With SevenNet-0 (machine-learned potential), we obtain for Al5NiY3 (P-62m, no. 189) a cell volume per atom of 20.1 Å³ per atom.
Calculations on IrTiHf (Imma, no. 74) with r2SCAN yield a cell volume per atom of 17.2 Å³ per atom.
Calculations on hcp In with PBEsol yield a cell volume per atom of 25.8 Å³ per atom. When In (I4/mmm) is measured, the volume is 26.02 Å³/atom (diffraction).
Calculations on CdMnTe2 (Cm) (-2% biaxial strain in the (001) plane) with SevenNet-0 (machine-learned potential) yield a cell volume per atom of 33.5 Å³ per atom.
With HSEsol, we obtain for Cd31PoSe24S8 (Cm, no. 8) a cell volume per atom of 27.4 Å³ per atom.
Calculations on Al5P3As2 (R3m, no. 160) with r²SCAN50 yield a cell volume per atom of 20.9 Å³ per atom.
Calculations on MgPb2BaO (P4/mmm, no. 123) with PBEsol yield a cell volume per atom of 26.4 Å³ per atom.
With r2SCAN, we obtain for SnCdCu2S2Te2 (Fmm2, no. 42) (at a pressure of 2 GPa) a cell volume per atom of 24.7 Å³ per atom.
Calculations on SiO2 (P1, no. 1) with PBEsol (remark: doubtful: it relaxed to a cell whose proportions differ from the given one's by over 8%) yield a cell volume per atom of 17.2 Å³ per atom. Measurements on it find a volume of 14.74 Å³/atom (diffraction).
Calculations on HoRhO3 (P21/m) with r²SCAN+U yield a cell volume per atom of 12.3 Å³ per atom.
Calculations on IrRuLa2Ge4 (Amm2, no. 38) with r2SCAN yield a cell volume per atom of 20.9 Å³ per atom.
With r2SCAN, we obtain for BaNiAl4 (Pmma) a cell volume per atom of 20.8 Å³ per atom.